compound  space group  system  functional  remark  result  experiment
tetragonal CuPtSrAs2  P4/nmm  -  DFT-r2SCAN  -  electrons per atom (filled shells, As 4p) 4.0; band centre from the Fermi level (filled shells, As 4p) -3.74 eV  -
cubic Ni2Ta3Si  Fd-3m  -  DFT-r2SCAN  -  superconducting gap 0.24 meV; gap spread 49 %; London penetration depth 160 nm; coherence length 78 nm; Sommerfeld coefficient with phonon enhancement 15 mJ/(K² mol of formula units); states of both spins at Fermi level 0.66 per eV per atom  -
hexagonal RuMg2LiH7  P6_3/mmc  H monovacancy (V_H), Wyckoff position 2c at (1/3, 2/3, 0.25)  r2SCAN with HSE06 band edges  further charges may be stable  unpaired electrons (charge +1) 0.00; unpaired electrons (charge 0) 1; unpaired electrons (charge -1) 0.00  -
hexagonal Y2O2Te  P6_3/mmc  -  DFT-r2SCAN  -  distance to the next valence band 0.00 eV  -
tetragonal Ga2InP2As  I-4m2  (001) in-plane biaxial strain of +3.6%, no out-of-plane cell relaxation  PET-OMat-S (machine-learned potential)  -  energy relative to the unstrained cell 25.05 meV/atom; mean in-plane stress, positive in tension 4.372 GPa  -
Pnma PtSi(100) on P63mc AlN(10-10)  -  -  r2SCAN+rVV10  -  shortest distance across 1.76 Å; interface dipole 0.809 eV  -
orthorhombic Mo2WTaP4  Amm2  -  DFT-PBEsol  -  lowest optical phonon at the zone centre (negative if imaginary) 103.6 cm⁻¹; electron-phonon coupling constant λ 0.258; electrons' mean free path at 300 K 8.840 nm  -
Rb2Mg5As4  Cmcm  O on As's site, site 8f at 0 0.27 0.1, in the growth that favours it most  r2SCAN+rVV10 with HSE06 band edges  -  formation energy with Fermi level at valence band top (charge +1) 1.26 eV; formation energy with Fermi level at valence band top (charge 0) 2.72 eV; formation energy with Fermi level at valence band top (charge -1) 4.75 eV  -
tetragonal Zn4Pd15Nb  P4/mmm  -  DFT-r2SCAN  -  computed band gap 0.00 eV  -
hexagonal AuSn(10-10) deposited on tetragonal TaAs(001)  -  -  r2SCAN+rVV10  -  shortest distance across 2.73 Å  -
monoclinic SnBa2Te3  C2/c  electron carriers  HSE06 with spin–orbit coupling  -  highest power factor over relaxation time (300 K) 18 ×10¹⁰ W/(m K² s); highest power factor over relaxation time (600 K) 52 ×10¹⁰ W/(m K² s); highest power factor over relaxation time (900 K) 82 ×10¹⁰ W/(m K² s)  -
CaZnGe2  R-3m  -  PET-OMAD-S (machine-learned potential)  -  formation energy -0.26 eV/atom  -
rhombohedral InAg2RhSc4  R-3m  -  DFT-r2SCAN  -  plasma frequency 3.89 eV; rms Fermi velocity 4.20 ×10⁵ m/s; resistivity times mean free path 14.3 ×10⁻¹⁶ Ω m²; lowest plasma frequency 3.51 eV; highest plasma frequency 4.07 eV; resistivity times mean free path along best axis 13.1 ×10⁻¹⁶ Ω m²  -
monoclinic Zn3Mg9Ca  C2/m  -  DFT-r2SCAN  -  unscreened plasma energy of free electrons 5.10 eV; least unscreened plasma energy over polarisations 4.74 eV; lowest plasmon 11.07 eV; plasmonic quality −ε1/ε2 at 633 nm 1.4; sunlight absorbed by an opaque piece 18 %; daylight through a 10 nm film 20 %  -
monoclinic SnHfS4  P2/m  Mössbauer signal from 119Sn nuclei  r2SCAN+rVV10  -  isomer shift against CaSnO3 or SnO2 (Sn) 1.08 mm/s; quadrupole splitting (Sn) -0.47 mm/s; field gradient Vzz (Sn) 5.71 ×10²¹ V/m²; field gradient's asymmetry (Sn) 0.11  -
monoclinic CeB4O8H2Cl  Cc  -  r2SCAN+U  -  volume 10.8 Å³/atom  volume = 10.78 Å³/atom (295 K, diffraction)